Computed values

compound, space group, case, functional, remark, calculated band gap [eV], lab value
YPuO2Te, No. 107, -, HSE06, -, 1.91, -
Li2SrBr4, No. 74, -, HSE06, -, 5.65, -
TaRuRhCu, Pmmm, -, LDA (VWN), -, 0.00, -
calcite lutetium borate, -, -, DD-RSH-CAM, -, 8.86, -
cesium monoantimonide (CsSb), No. 14, -, HSE06, -, 1.11, CsSb (P212121): band gap = 0.8 eV
Tl2HI2, No. 12, -, HSE06, -, 2.56, -
Ba2MnSbO6, No. 139, -, HSE06, -, 1.69, -
AcCrSbO6, No. 9, -, HSE06, -, 2.81, -
C24H18N6, No. 2, -, r²SCAN+D3(BJ), -, 0.18, -
Ba2CeUAs4, No. 10, -, HSE06, -, 0.11, -
TaMnIr2, Pmmm, -, LDA, not the ground state, 0.00, -
Rb2PdF6, Fm-3m, -, GW (G0W0@r²SCAN), -, 6.64, -
ZrWMoS6, No. 8, -, HSE06+D3, -, 0.68, -
ordered Mg0.25Zn0.75Te, No. 156, -, PBEsol, -, 1.28, "Mg0.25Zn0.75Te (alloy, F-43m): band gap = 2.4 eV (UV-vis-NIR transmittance)"
Sr3GeO5, No. 108, -, HSE06, -, 4.43, -
Fr3Cu2Cl6, No. 139, -, r²SCAN+rVV10, -, 0.00, -
MgInAl(100) surface, No. 129, 6.2 Å film, HSE12s, -, 0.00, -
CdY2SiO6, R-3, -, GW (G0W0@PBEsol), -, 5.14, -
La6Zn4AlIn, I4/mmm, -, HSE06, -, 0.00, -
Ba4Nb1.5Ta0.5O9, No. 176, random solid solution, HSE06, -, 5.23, -
AgCu, P4/mmm, -2.25% uniaxial strain along [110], r2SCAN, -, 0.00, -
Ca3In2P4, No. 15, -, HSE06, -, 1.91, -
Lu(CH3ON)2(HCO2)3, C2, -, HSE06, -, 6.38, -
Sc2O3, Pbcn, -, Hartree-Fock, -, 14.74, Sc2O3 (Ia-3): band gap = 5.7 eV